DFT results

DFT (r2SCAN) run on Ti2Ta2AlC3 MAX phase finished: theoretical density = 8.63 g cm⁻³, signed distance to the hull of all other phases (positive above) = 31 meV per atom, DOS at E_F = 0.53 per eV per atom
DFT (r2SCAN) run on Zr4CdIn2 (Cmmm, no. 65) finished: theoretical density = 7.64 g cm⁻³, signed distance to the hull of all other phases (positive above) = 10 meV per atom, cohesive energy E_c = 4.40 eV atom⁻¹, DOS at E_F = 0.61 per eV per atom
DFT (PBEsol) run on BaV3O6(AsO3)(TeO3) (P6_3, no. 173) finished: ΔE_f = -2.12 eV atom⁻¹
DFT (PBEsol) run on hexagonal close-packed yttrium, ε_biax = -0.75% in the (11-20) plane finished: volume per atom = 31.1 Å^3/atom; vs experiment: unstrained Y (P63/mmc): volume = 33.79 Å³/atom (diffraction)
hybrid DFT (HSE06) run on ordered Cs0.5Rb0.5H (R-3m, no. 166) finished: calculated energy band gap = 3.42 eV
B3LYP run on Ba3WS6 (Fm-3m, no. 225), pressure: 6 GPa finished: calculated E_g^dir = 1.129 eV
DFT (r2SCAN) run on Na3Ru4P4 (I4/mmm) finished: net magnetization = 0.00 μB per atom
DFT (PBE) run on omega-phase titanium, (10-10) slab, 6.6 Å thick finished: E_surf = 2.48 J m⁻²; vs experiment: Ti (P63/mmc): mean surface energy = 1.7 J/m²
DFT (LDA) run on ScPt2Sn (Fm-3m) finished: DOS within ~0.2 eV of E_F = 0.521 states/eV per atom, mean carrier speed at the Fermi energy = 6.361 10⁵ m/s
DFT (r2SCAN) run on ScGaN2 (P3m1) finished: directionally averaged hole effective mass (harmonic mean) = 0.727 mₑ
DFT (r2SCAN) run on LaGe3 (R-3m, no. 166) finished: theoretical density = 6.75 g cm⁻³, signed distance to the hull of all other phases (positive above) = 101 meV per atom, cohesive energy E_c = 4.36 eV atom⁻¹, DOS at E_F = 0.43 per eV per atom
DFT (r2SCAN) run on KHgF3 (Pm-3m, no. 221) finished: theoretical density = 5.34 g cm⁻³, signed distance to the hull of all other phases (positive above) = 52 meV per atom, cohesive energy E_c = 2.91 eV atom⁻¹
DFT (r2SCAN) run on K3AlBiAs (Pmc2_1, no. 26) finished: net magnetization = 0.00 μB per atom
a calculation of effective masses (r²SCAN on HSE06's structure, without spin-orbit coupling) run on strontium orthoplumbate (I4/mmm, no. 139) finished: average effective mass of holes = 0.97 mₑ, electron DOS mass = 0.42 mₑ, electron effective mass in the lightest direction = 0.43 mₑ, electron effective mass in the heaviest direction = 0.43 mₑ, interband spacing to the next-higher band at the electron band edge = 2.77 eV, hole DOS mass = 2.64 mₑ
r²SCAN+rVV10 run on BPS3 (P2_13, no. 198) finished: net magnetization = 0.00 μB per atom
GFN1-xTB (tight binding) run on GaAlP2 (P-4m2), +1% biaxial strain in the (001) plane finished: strain energy = 1.400 meV per atom, average in-plane stress (tensile positive) = 1.009 GPa